Simulation summary

With DFT (r2SCAN), we obtain for hexagonal Ti2InGe (P63/mmc) a lowest optical-branch frequency at the BZ center (negative for an imaginary mode) of 67.91 cm⁻¹.
With DFT (r2SCAN), we obtain for orthorhombic NiB (Cmcm) a volume per atom of 7.9 Å3/atom. Experimentally, it has a volume of 8.02 Å³/atom (diffraction).
Calculations on tetragonal Mn2NiCuSb2 (P-4m2) with DFT (PBEsol) yield a magnetization M of 1.42 μB/atom.
Calculations on MoSCl (P-1) with optB88-vdW yield a calculated density of 4.58 g/cm^3.
With PBE+D4, we obtain for β′-MgAg (under an applied pressure of 15 GPa) a volume per atom of 15.4 Å3/atom. In the lab, MgAg (Pm-3m) at ambient pressure shows a volume of 18.00 Å³/atom (diffraction).
Calculations on a (010) slab of orthorhombic InSe (Pnnm) (16.6 Å slab) with MS2 yield a theoretical bandgap energy of 0.00 eV. Experiment gives bulk InSe (hexagonal) a band gap of 1.32 eV (30 K).
With PBE+D3(BJ), we obtain for a sheet of monoclinic HfZrNbTe6 (Cm) (number of layers: 2) a cleavage energy of 0.63 J/m2.
Calculations on orthorhombic ordered Sn0.75Si0.25O2 (Cmmm) (+2% (100) biaxial strain) with DFT (PBE) yield a directional harmonic mean hole mass ⟨1/m_h*⟩⁻¹ of 1.642 mₑ and a mean biaxial stress (tension positive) of 8.871 GPa.
Calculations on cubic CaMgNi4 (F-43m) with DFT (r2SCAN) yield a calculated density of 5.93 g/cm^3, an E_compound − E_competing phases of 5 meV atom⁻¹, a crystal binding energy relative to isolated atoms of 3.87 eV/atom and a DOS(E_F) of 0.71 per eV per atom.
With DFT (r2SCAN), we obtain for trigonal Ir2MoO6 (P312) a calculated density of 10.01 g/cm^3, an E_compound − E_competing phases of 72 meV atom⁻¹ and a crystal binding energy relative to isolated atoms of 5.43 eV/atom.
With PBEsol+SOC, we obtain for hcp La (P63/mmc) (-0.75% (10-10) biaxial strain) a theoretical bandgap energy of 0.00 eV. As measured, unstrained La (Fm-3m) has a band gap of 0 eV (a metal, no gap).
Calculations on orthorhombic MgSiAs2 (Pna21) with GW (G0W0 from r²SCAN) yield a theoretical bandgap energy of 2.41 eV. Experimentally, MgSiAs2 (I-42d) has a band gap of 1.83 eV.
With DFT (r2SCAN), we obtain for tetragonal NaMgSiAs4P (I-4) a volume per atom of 23.3 Å3/atom.
With a learned potential, which relaxed it where DFT didn't, we obtain for rhombohedral Li8LuGa (R-3m) a volume from machine-learning force field relaxation without DFT refinement of 19.14 Å3/atom, a ΔE_f (MLIP-only relaxation) of 0.030 eV/atom and a ML-potential energy above competing phases at the potential's own optimised structure of 161 meV atom⁻¹.
Calculations on CsLaS2 (R-3m) with DFT (r2SCAN) yield an electronic contribution to the dielectric constant from r2SCAN of 4.44.
With DFT (r2SCAN), we obtain for monoclinic Tl4BeO2F2 (C2) a formation energy per atom of -1.62 eV/atom.
Calculations on rhombohedral MoVC2 (R3m) with r²SCAN+SOC yield a DOS within ~0.2 eV of E_F of 0.665 states/eV per atom and an average Fermi velocity of 3.461 10⁵ m/s.
Calculations on xenotime-type LuPO4 with DFT (PBEsol) yield a m_e* of 0.46 mₑ.
With DFT (PBE), we obtain for costibite CoSbS a bulk modulus K of 113 GPa.
Calculations on rhombohedral Ni2ScSbO6 (R3) with r²SCAN+U yield a maximum on-site magnetic moment of 1.68 Bohr magnetons, a magnetization of 0.00 T and a ferromagnetic stabilization energy relative to the lowest competing magnetic order of -15 meV per magnetic atom. When Ni2ScSbO6 (R3) is measured, the ordered moment is 1.87 μB (for Ni, in a helical model with equal moments, at 1.7 K, by neutron diffraction, on a powder).
With hybrid DFT (HSE06), we obtain for LiV2ReO9 (P4/n) a formation energy per atom of -2.08 eV/atom.
With DFT (r2SCAN), we obtain for neutral V_In in calcite-type InBO3 (R-3c) (In-rich conditions) a defect formation energy of 10.67 eV.
With DFT (r2SCAN), we obtain for monoclinic Na3Cu2SbO6 (C2/m) a calculated density of 5.09 g/cm^3 and a crystal binding energy relative to isolated atoms of 4.01 eV/atom.
With r²SCAN+D4, we obtain for tetragonal YAsTe4 (P4mm) a calculated density of 6.43 g/cm^3, an E_compound − E_competing phases of 86 meV atom⁻¹ and a DOS(E_F) of 0.26 per eV per atom.